Calculated properties

crystal & space group & case & functional & remark & result & experiment \\
\hline
cubic AgNa7 & Fm-3m, No. 225 & - & r2SCAN meta-GGA & - & atomic volume 31.7 Å3/atom & - \\
triclinic F9V2 & P1, No. 1 & - & r2SCAN meta-GGA & the magnetic order is undecided & magnetization M 0.09 Bohr magnetons per atom & - \\
hexagonal BaMo3Te3 & P63/m, No. 176 & - & r2SCAN+rVV10 & - & current spin polarization (I_maj − I_min)/(I_maj + I_min) 0.0 %; r.m.s. velocity on the Fermi surface 3.33 10⁵ m/s; minimum directional plasma frequency 0.79 eV; resistivity scaling figure of merit ρ0 × λ 37.6 10⁻¹⁶ Ω m²; resistivity–mean free path product along the most favorable axis 15.9 10⁻¹⁶ Ω m²; resistivity times electron mean free path along the axis where the product is largest 116.9 10⁻¹⁶ Ω m² & - \\
BaSbF & P4/nmm & - & r2SCAN+rVV10 & - & magnetization M 0.00 Bohr magnetons per atom & - \\
orthorhombic GdSTe & Cmce, No. 64 & - & DFT (PBE) & - & maximum local magnetic moment 6.87 Bohr magnetons; saturation magnetization 0.00 T; min(E_non-FM) − EFM -4 meV per magnetic atom & - \\
orthorhombic GeRu2Sr2 & Immm, No. 71 & - & r2SCAN, for the best-conducting or the mean polarisation & above a zero of ε1 at 2.61 eV that is too damped to count & first plasmon energy Ep (best-conducting or mean polarisation) 12.10 eV & - \\
AlB2-type niobium diboride & - & (11-20) biaxial strain, ε∥ = +2%, ε⊥ = 0 & CHGNet 0.3.0 (machine-learned potential) & - & E(ε) − E(0) 12.86 meV per atom; mean biaxial stress (tension positive) 9.645 GPa & - \\
monoclinic ClH2I3O & P21, No. 4 & - & r2SCAN+D4 & - & crystallographic density Dx 3.73 g/cm³ & - \\
niccolite (nickel monoarsenide) & - & biaxially strained by +2% in the (11-20) plane & DFT (PBEsol) & - & strain component in the direction normal to (11-20) -2.395 % & - \\
tetragonal F5H4K & I-42m, No. 121 & - & HSE06 hybrid DFT & - & calculated min. direct gap 9.88 eV & - \\
cubic LiMgPdSn & F-43m, No. 216 & - & DFT (PBEsol) & - & ΔEf -0.62 eV/atom & - \\
monoclinic Lu2MgO6Ti & P21/c, No. 14 & - & HSE06 hybrid DFT & - & calculated min. direct gap 3.97 eV & - \\
D022 titanium trialuminide & - & - & LAK & - & density of states within about 0.2 eV of the Fermi energy 0.386 states/eV per atom; average vF 5.232 10⁵ m/s & - \\
orthorhombic CdHgTe3Zn & Imm2, No. 44 & biaxially strained by +1.5% in the (001) plane & DFT (PBEsol) & - & E(ε) − E(0) 1.947 meV per atom; mean biaxial stress (tension positive) 0.674 GPa & - \\
cubic IrKO3 & Fd-3m, No. 227 & - & DFT (PBE) & - & maximum local magnetic moment 0.16 Bohr magnetons; saturation magnetization 0.06 T; absolute spin polarisation at the Fermi level 18 %; min(E_non-FM) − EFM 10 meV per magnetic atom & - \\
Si-terminated (111) surface of zinc-blende SiC with coverages θ_I = 2/3 and θ_NC = 1/3 & - & - & VASP (PBE) & - & E_graft 0.847 eV per site & - \\
InTe & Fm-3m & - & PET-OMAD-S (machine-learned potential) & - & atomic volume 29.0 Å3/atom & volume = 29.22 Å³/atom (diffraction) \\
Ti2NbRu3 & P4/mmm & - & DFT (PBEsol) & - & minimum optical phonon frequency ω_min at the Γ point (imaginary modes negative) 105.7 cm-1 & - \\
TmRhSb & Pnma & - & DFT (PBEsol) & - & ΔEf -1.01 eV/atom & - \\
SiC & P63mc & +1.6% biaxial strain in the (0001) plane, other dimensions held & HSE06@PBE & - & calculated direct band gap 4.101 eV & unstrained SiC (3C, F-43m): smallest direct gap = 6.0 eV (298 K) \\
rock-salt CaTe & Fm-3m & - & DFT (PBEsol) & - & G_VRH 25.62 GPa; Young's modulus E in the Hill approximation 63.53 GPa; C11 94.58 GPa; C12 13.74 GPa; C44 18.72 GPa & - \\
hexagonal B8Hf7Sn3 & P-6m2, No. 187 & - & r2SCAN meta-GGA & - & ΔEf -0.84 eV/atom & - \\
monoclinic KVO3 (potassium vanadium trioxide) & C2/m, No. 12 & - & r2SCAN meta-GGA & - & atomic volume 15.8 Å3/atom & KVO3 (Pbcm): volume = 15.87 Å³/atom (diffraction) \\
hexagonal ordered Hf0.25Zr0.75N & P-6m2, No. 187 & - & PET-MAD-S 1.6 (machine-learned potential) & - & incompressibility 235 GPa & - \\
rhombohedral Ba2BiO6Ta & - & - & r2SCAN, with polar phonons by Feynman's polaron & - & electron large-polaron effective mass 0.794 m_0 & - \\
orthorhombic ordered Mg0.875Zn0.125O & Cmmm, No. 65 & - & DFT (PBEsol) & - & minimum optical phonon frequency ω_min at the Γ point (imaginary modes negative) 172.4 cm-1; orientationally averaged electronic relative permittivity εr,∞ 3.376; n_avg (long-wavelength limit, mean over directions) 1.837 & - \\
rhombohedral ordered K2.5Li2.5Sb & R-3m, No. 166 & - & r2SCAN meta-GGA & - & atomic volume 40.2 Å3/atom & - \\
Sc2Rh5CuB2 & I4/mmm & - & r2SCAN meta-GGA & - & crystallographic density Dx 8.46 g/cm³; formation energy ΔEcp relative to the most competing phases 17 meV per atom; atomization energy per atom 5.87 eV/atom; D(EF) 0.12 per eV per atom & - \\
rhombohedral Al4IrPt3 & R3, No. 146 & - & PET-OMat-S (machine-learned potential) & - & ΔEf -0.99 eV/atom & - \\
orthorhombic AlCuMg & Imma, No. 74 & - & DFT (PBEsol) & - & crystallographic density Dx 4.10 g/cm³; D(EF) 0.22 per eV per atom & - \\
zinc-blende gallium monoarsenide & - & - & PET-OMat-S (machine-learned potential) & - & polycrystalline longitudinal elastic wave velocity vl 4.671 km s⁻¹; S-wave velocity of the polycrystalline material 2.753 km s⁻¹; Debye temperature from elastic constants 315.6 K & longitudinal speed of sound = 5.15 km/s (acoustic velocity for backward Brillouin scattering), transverse speed of sound = 3.35 km/s (single crystal, 300 K, piezoelectrically active shear mode), Debye temperature = 344 K (cubic) \\
orthorhombic BeO4Rh2 & Pnma, No. 62 & temperature: 300, grain: 20 & Boltzmann equation in r2SCAN & - & r2SCAN BTE lattice thermal conductivity at 300 K, averaged over x, y and z 67.11 W/(m·K); lattice thermal conductivity along the least conductive direction at 300 K (BTE, r2SCAN) 62.63 W/(m·K); highest-to-lowest directional ratio of lattice thermal conductivity κl at 300 K obtained by solving the BTE with r2SCAN force constants 1.18; r2SCAN BTE mode-averaged phonon linewidth normalized by frequency at 300 K 0.3 %; relative coherence contribution to the lattice thermal conductivity at 300 K (BTE, r2SCAN) 0.0 %; lattice thermal conductivity κL at 300 K with 20 nm grains (r2SCAN) 9.3 W/(m·K) & - \\